First-principles data

At the DFT-HSE06 level, Rb2MnGeTe4 (I-42m) shows a calculated E_g^dir of 1.59 eV and a calculated energy gap including spin-orbit interaction of 1.19 eV. According to r²SCAN with HSE06 band edges, N substituting for O (NO) in Ba2ZnO3 (C2/c) (crystallographic site 4e, x/a = 0, y/b = 0.41, z/c = 0.25) has a full width at half maximum of the emission band at room temperature for electron capture at charge 0 of 0.50 eV. According to r²SCAN with HSE06 band edges, a N antisite on the As site (NAs) in Mg2AsN3 (Cmc21) has an ε(-/2-) − E_v of 3.37 eV and an E_c − ε(-/2-) of 0.73 eV. At the DFT-r2SCAN level, Ac2AgAu3 (Pmm2) shows a Fermi-level DOS including spin-orbit effects of 0.56 per eV per atom. According to r²SCAN+rVV10, Ba8Bi5F (I-4) has a dE_g/dP of 2.6 meV/GPa, a calculated band-gap deformation potential dE_g/d ln V of -0.07 eV, a calculated derivative of the smallest direct gap with respect to ln V of -0.07 eV and a modulus of hydrostatic compression of 25.5 GPa. According to r²SCAN+rVV10, LiTlSn2Br6 (R3) has a calculated E_g^dir of 2.01 eV and a calculated energy gap including spin-orbit interaction of 1.83 eV. According to r²SCAN+rVV10 shifted to the HSE06 gap, Na2MnGeSe4 (I-4) has a refractive index perpendicular to the c axis at 589 nm of 2.50 and a refractive index n in the crystallographic c direction at λ = 589 nm of 2.38. At the DFT-r2SCAN level, YTiSi (F-43m) shows a net magnetic moment μ of 0.0 Bohr magnetons per atom. According to DFT-r2SCAN, Ga2Si2O7 (P-1) has an enthalpy of formation of -2.6 eV/atom. According to DFT-r2SCAN, Ag8Cu (C2/m) (+1.5% isotropic strain within the (100) plane) has a cell length a of 9.679 Å, a b lattice parameter of 2.906 Å, a c-axis length of 12.03 Å, a density of 10.08 g/cc, a ⟨d_NN⟩ of 2.783 Å and a min. Cu–1NN distance of 2.682 Å. According to DFT-r2SCAN, IrS2 (Pnma) has a F_vib(50 K) of 51 meV per atom, a F_vib(100 K) of 49 meV per atom, a F_vib(200 K) of 39 meV per atom, a F_vib(298 K) of 20 meV per atom, a F_vib(600 K) of -78 meV per atom and a F_vib(1000 K) of -265 meV per atom. According to r²SCAN+rVV10, KAuUSe3 (Cmcm) has an electron effective mass for density of states calculations of 4.9 m₀, an effective conduction band density of states (300 K) of 2.7e+20 cm⁻³, a spacing of the two lowest conduction bands in the spin channel of the CBM of 0.04 eV, an energy offset to the CBM of the other spin channel of 0.93 eV, a hole effective mass of 3.5 m₀ and a valence-band density-of-states effective mass of 3.0 m₀. At the AM05 level, Ti3CuZn2 (P4/mmm) shows a density of states within about 0.2 eV of the Fermi energy of 1.208 states/eV per atom and a largest atomic spin magnetic moment of 0.000 Bohr magnetons. According to r²SCAN+rVV10, SrAs3 (C2/m) has a Fermi-level DOS projected onto Sr 4d orbitals (per eV per Sr atom) of 0.027, a Fermi-level DOS projected onto As 4s orbitals (per eV per As atom) of 0.006 and a Fermi-level DOS projected onto As 4p orbitals (per eV per As atom) of 0.061. At the DFT-r2SCAN level, YFe4Ge2 (Pnnm) shows a largest atomic magnetic moment of 2.71 Bohr magnetons, a magnetization of 1.08 T, a modulus of the electron spin polarization P(E_F) of 13 % and a min(E_non-FM) − E_FM of 17 meV per magnetic atom. Experiment gives YFe4Ge2 (Pnnm) an ordered moment of 0.63 μB (polycrystal, for Fe, 1.5 K, neutron powder diffraction). According to DFT-PBEsol, Cu4CrTe3Se (Cm) has a density of states within about 0.2 eV of the Fermi energy of 0.429 states/eV per atom, a spin polarization P close to the Fermi level of 83.90 % and a largest atomic spin magnetic moment of 2.447 Bohr magnetons. At the DFT-r2SCAN level, Ba2La4CuPtO10 (Cmmm) (temp. 300 K) shows an intragrain lattice thermal conductivity along a for a grain size of 100 nm of 2.1 W/m-K, a lattice thermal conductivity along the b axis within a single 100 nm grain of 2.0 W/m-K and a lattice thermal conductivity along the c axis within a single 100 nm grain of 2.4 W/m-K. According to WC, Zr2AuNiCu2In2 (P-4m2) has a calculated energy gap of 0.0 eV. According to DFT-r2SCAN, K3NaP2O6F2 (P-3m1) has a low-frequency dielectric constant of 6. According to DFT-r2SCAN, Mo6Co6C (Fd-3m) has a plasma energy ħω_p of 2.61 eV, an RMS Fermi velocity of 2.17 ×10⁵ m/s, a ρ_0λ product of 17.8 ×10⁻¹⁶ Ω m² and a spin polarisation of the current of 24 %. According to DFT-r2SCAN, Hf2GeSiO8 (I-4) (+1.5% equibiaxial strain in (001), other strain components zero) has a ⟨d_NN⟩ of 1.797 Å, a min. Si–1NN distance of 1.671 Å and a largest Si–ligand distance in the first coordination shell of 1.671 Å. At the DFT-r2SCAN level, Li3TiF8 (Cmcm) shows an electron effective mass along [001] of 4.9 m₀ and a conduction-band effective mass along b of 23 m₀. At the r²SCAN+rVV10 level, La2AuTe (Cmcm) shows an average volume per atom of 31 Å^3/atom. At the DFT-HSE06 level, the (111) face of NdHO (P4/nmm) (top layer Nd, then Nd2H4O4, from the bulk band edges) (remark: 4f levels left out) shows an E_vac − E_VBM of 4.5 eV.